* rock-salt calcium telluride in Fm-3m, cubic, ε_biax = -1% in the (111) plane: vdW-DF atomic volume 33.7 Å3/atom; vs experiment: unstrained CaTe (Fm-3m): volume 31.93 Å³/atom (diffraction)